According to r²SCAN+rVV10, tetragonal Y₄GeBi₂ [I4̄2d] has an energy above the hull (EAH) of 49 meV atom⁻¹, a cohesive energy per atom of 4.77 eV per atom, a DOS at EF of 0.35 per eV per atom, an unenhanced Sommerfeld coefficient γ of 5.74 mJ/(mol K²), a calculated density of 7.24 g cm⁻³ and an E_form (SOC) of -0.960 eV per atom.
At the r²SCAN+rVV10 level, tetragonal Ba₂Eu₂SbAsO [I4mm] shows an energy above the hull (EAH) of 6 meV atom⁻¹, a cohesive energy per atom of 4.48 eV per atom, a DOS at EF of 0.12 per eV per atom, an unenhanced Sommerfeld coefficient γ of 2.03 mJ/(mol K²), a calculated density of 6.29 g cm⁻³ and an E_form (SOC) of -1.917 eV per atom.
According to r²SCAN, ZrFe10Si2 [Immm] has an energy above the hull (EAH) of 37 meV atom⁻¹, a cohesive energy per atom of 4.95 eV per atom, a DOS at EF of 0.53 per eV per atom, an unenhanced Sommerfeld coefficient γ of 16.4 mJ/(mol K²) and a calculated density of 7.21 g cm⁻³.
According to r²SCAN, Mn2WSi [P4/mmm] has an energy above the hull (EAH) of 195 meV atom⁻¹, a cohesive energy per atom of 4.84 eV per atom, a DOS at EF of 0.24 per eV per atom, an unenhanced Sommerfeld coefficient γ of 2.24 mJ/(mol K²), a calculated density of 11.19 g cm⁻³ and an E_form (SOC) of -0.059 eV per atom.
At the PBEsol+DMFT level, rhombohedral Cu₆SeS₃Cl₄ [R3] shows a Sommerfeld constant of 22.09 mJ/(mol K²).
At the r²SCAN level, rhombohedral MgAgInGa [R3m] shows an energy above the hull (EAH) of 53 meV atom⁻¹, a cohesive energy per atom of 2.54 eV per atom, a DOS at EF of 0.26 per eV per atom, an unenhanced Sommerfeld coefficient γ of 2.44 mJ/(mol K²) and a calculated density of 6.29 g cm⁻³.
At the r²SCAN+rVV10 level, monoclinic C₂H₆O [Pc] shows a heat capacity Cv at 50 K of 22.5 J/(mol K), a heat capacity Cv at 100 K of 40.5 J/(mol K), a heat capacity Cv at 200 K of 58.5 J/(mol K), a heat capacity Cv at 298 K of 73.8 J/(mol K), a heat capacity Cv at 600 K of 122.4 J/(mol K) and a heat capacity Cv at 1000 K of 161.1 J/(mol K).
According to r²SCAN, monoclinic BaCoGe [C2/m] has an energy above the hull (EAH) of 124 meV atom⁻¹, a cohesive energy per atom of 3.90 eV per atom, a DOS at EF of 0.35 per eV per atom, an unenhanced Sommerfeld coefficient γ of 2.52 mJ/(mol K²) and a calculated density of 5.74 g cm⁻³.
According to r²SCAN, tetragonal YPd₂O₄ [I4₁/a] has a heat capacity Cv at 50 K of 20.3 J/(mol K), a heat capacity Cv at 100 K of 55.3 J/(mol K), a heat capacity Cv at 200 K of 106.4 J/(mol K), a heat capacity Cv at 298 K of 135.1 J/(mol K), a heat capacity Cv at 600 K of 162.4 J/(mol K) and a heat capacity Cv at 1000 K of 170.1 J/(mol K).
At the r²SCAN level, TiAg3Au6 [P21/m] shows an energy above the hull (EAH) of 38 meV atom⁻¹, a cohesive energy per atom of 3.54 eV per atom, a DOS at EF of 0.34 per eV per atom, an unenhanced Sommerfeld coefficient γ of 8.0 mJ/(mol K²), a calculated density of 14.88 g cm⁻³ and an E_form (SOC) of -0.168 eV per atom.
According to r²SCAN+rVV10, tetragonal Ba₄TiSb₄ [P4₂/nmc] has a vibrational entropy at 50 K of 88.2 J/(mol K), a vibrational entropy at 100 K of 199.8 J/(mol K), a vibrational entropy at 200 K of 339.3 J/(mol K), a vibrational entropy at 298 K of 425.7 J/(mol K), a vibrational entropy at 600 K of 580.5 J/(mol K) and a vibrational entropy at 1000 K of 694.8 J/(mol K).
According to r²SCAN, rhombohedral CaBiO₃ [R3] has a heat capacity Cv at 50 K of 19.5 J/(mol K), a heat capacity Cv at 100 K of 48.0 J/(mol K), a heat capacity Cv at 200 K of 86.0 J/(mol K), a heat capacity Cv at 298 K of 103.5 J/(mol K), a heat capacity Cv at 600 K of 118.5 J/(mol K) and a heat capacity Cv at 1000 K of 122.5 J/(mol K).
At the r²SCAN level, MnAl2Se3S [P1] shows a heat capacity Cv at 50 K of 47.6 J/(mol K), a heat capacity Cv at 100 K of 93.8 J/(mol K), a heat capacity Cv at 200 K of 140.0 J/(mol K), a heat capacity Cv at 298 K of 156.8 J/(mol K), a heat capacity Cv at 600 K of 170.1 J/(mol K) and a heat capacity Cv at 1000 K of 172.9 J/(mol K).
At the r²SCAN+U level, NaMn3(CO3)4 [R32] shows an energy above the hull (EAH) of 19 meV atom⁻¹, a DOS at EF of 0.25 per eV per atom, an unenhanced Sommerfeld coefficient γ of 12.0 mJ/(mol K²) and a calculated density of 3.32 g cm⁻³.
According to PET-MAD, harmonic, at constant volume, on a structure that the potential relaxed and DFT didn't, rhombohedral Ca₂Y₂O₅ [R3̄m] has a harmonic phonon heat capacity at 298 K calculated with a machine-learned potential of 186.3 J/(mol K).
According to r²SCAN, CaMnAl11 [C2/m] has an energy above the hull (EAH) of 21 meV atom⁻¹, a cohesive energy per atom of 3.58 eV per atom, a DOS at EF of 0.40 per eV per atom, an unenhanced Sommerfeld coefficient γ of 12.2 mJ/(mol K²) and a calculated density of 2.95 g cm⁻³.
At the r²SCAN+rVV10 level, PtS2 [R-3m] shows a heat capacity Cv at 50 K of 12.0 J/(mol K), a heat capacity Cv at 100 K of 30.6 J/(mol K), a heat capacity Cv at 200 K of 56.1 J/(mol K), a heat capacity Cv at 298 K of 65.4 J/(mol K), a heat capacity Cv at 600 K of 72.3 J/(mol K) and a heat capacity Cv at 1000 K of 73.8 J/(mol K). Measurements on PtS2 (P-3m1) find a heat capacity of 65.91 J/(mol K) (298.15 K, evaluated compilation).
According to r²SCAN, Fe2Si3 [P-3m1] has an energy above the hull (EAH) of 107 meV atom⁻¹, a cohesive energy per atom of 4.84 eV per atom, a DOS at EF of 0.62 per eV per atom, an unenhanced Sommerfeld coefficient γ of 7.25 mJ/(mol K²) and a calculated density of 5.59 g cm⁻³.
At the r²SCAN level, orthorhombic CaAuCd [Pnma] shows an energy above the hull (EAH) of 0.0 meV atom⁻¹, a cohesive energy per atom of 2.87 eV per atom, a DOS at EF of 0.42 per eV per atom, an unenhanced Sommerfeld coefficient γ of 2.94 mJ/(mol K²), a calculated density of 8.22 g cm⁻³ and an E_form (SOC) of -0.681 eV per atom.
According to r²SCAN, tetragonal MnPdPtGa [I4̄m2] has an energy above the hull (EAH) of 54 meV atom⁻¹, a cohesive energy per atom of 4.62 eV per atom, a DOS at EF of 0.29 per eV per atom, an unenhanced Sommerfeld coefficient γ of 2.68 mJ/(mol K²), a calculated density of 12.04 g cm⁻³ and an E_form (SOC) of -0.638 eV per atom.
At the r²SCAN+rVV10 level, melt-quenched amorphous 57.1SnO₂·14.3In₂O₃·28.6ZnO (remark: a learned potential made the glass) shows a lattice vibrational entropy at 300 K of 2.57 k_B per atom and a zero-point energy per atom of 64.1 meV atom⁻¹.
According to PBEsol+DMFT, tetragonal Co₂HfSi₂ [I4/mmm] has a Sommerfeld constant of 7.695 mJ/(mol K²).
According to r²SCAN, harmonic, Sr4AuZn3 [Pmm2] has a r²SCAN-calculated S_vib at 298 K of 383.2 J/(mol K), a r2SCAN wavenumber of the highest optical mode at Γ excluding the non-analytical term of 151 cm^-1, a r²SCAN minimum phonon frequency (negative if imaginary, otherwise set to 0) of 0 cm^-1, a softest optical mode frequency at the Γ point (r2SCAN, negative for an unstable mode) of 42 cm^-1, a mean phonon wavenumber at the r²SCAN level of 89 cm^-1 and a zero-point vibrational energy (ZPVE) from the r2SCAN meta-GGA of 16.6 meV atom⁻¹.
According to r²SCAN, tetragonal Sr₈GaRh₃O₁₆ [I4̄2m] has an energy above the hull (EAH) of 0.0 meV atom⁻¹, a cohesive energy per atom of 5.13 eV per atom, a DOS at EF of 0.38 per eV per atom, an unenhanced Sommerfeld coefficient γ of 24.6 mJ/(mol K²) and a calculated density of 5.81 g cm⁻³.
According to r²SCAN, monoclinic ScHf₃C₄ [P2/c] has an energy above the hull (EAH) of 43 meV atom⁻¹, a cohesive energy per atom of 7.62 eV per atom, a DOS at EF of 0.28 per eV per atom, an unenhanced Sommerfeld coefficient γ of 5.20 mJ/(mol K²), a calculated density of 10.41 g cm⁻³ and an E_form (SOC) of -0.921 eV per atom.
According to PBEsol+DMFT, trigonal PdNi₂InSb [P3m1] (+3% (0001) biaxial strain, out-of-plane dimension fixed) has a Sommerfeld constant of 9.090 mJ/(mol K²).
At the r²SCAN level, rhombohedral CaLa₂Y [R3m] shows an energy above the hull (EAH) of 29 meV atom⁻¹, a cohesive energy per atom of 3.49 eV per atom, a DOS at EF of 1.03 per eV per atom, an unenhanced Sommerfeld coefficient γ of 9.68 mJ/(mol K²) and a calculated density of 4.39 g cm⁻³.
At the r²SCAN level, rhombohedral Cu₃Cr₈SnS₁₆ [R3m] shows an energy above the hull (EAH) of 0.0 meV atom⁻¹, a cohesive energy per atom of 4.12 eV per atom, a DOS at EF of 0.25 per eV per atom, an unenhanced Sommerfeld coefficient γ of 16.5 mJ/(mol K²), a calculated density of 4.14 g cm⁻³ and an E_form (SOC) of -0.897 eV per atom.
At the r²SCAN level, BaSrCu3AmO7 [Pmm2] shows a cohesive energy per atom of 4.87 eV per atom, a DOS at EF of 0.37 per eV per atom, an unenhanced Sommerfeld coefficient γ of 11.3 mJ/(mol K²), a calculated density of 7.53 g cm⁻³ and an E_form (SOC) of -1.996 eV per atom.
According to r²SCAN, Ni5Al [Cmmm] has an energy above the hull (EAH) of 17 meV atom⁻¹, a cohesive energy per atom of 4.74 eV per atom, a DOS at EF of 0.65 per eV per atom, an unenhanced Sommerfeld coefficient γ of 9.24 mJ/(mol K²) and a calculated density of 8.20 g cm⁻³.
At the r²SCAN+rVV10 level, orthorhombic Ba₂SrBi₂ [Cmc2₁] shows a vibrational entropy at 50 K of 69.0 J/(mol K), a vibrational entropy at 100 K of 138.5 J/(mol K), a vibrational entropy at 200 K of 220.0 J/(mol K), a vibrational entropy at 298 K of 269.0 J/(mol K), a vibrational entropy at 600 K of 355.5 J/(mol K) and a vibrational entropy at 1000 K of 419.0 J/(mol K).
At the PBEsol+DMFT level, tetragonal TiFe₃Cd₂ [P4/mmm] (fixed TiFe₃Al₂ cell) shows a Sommerfeld constant of 62.10 mJ/(mol K²).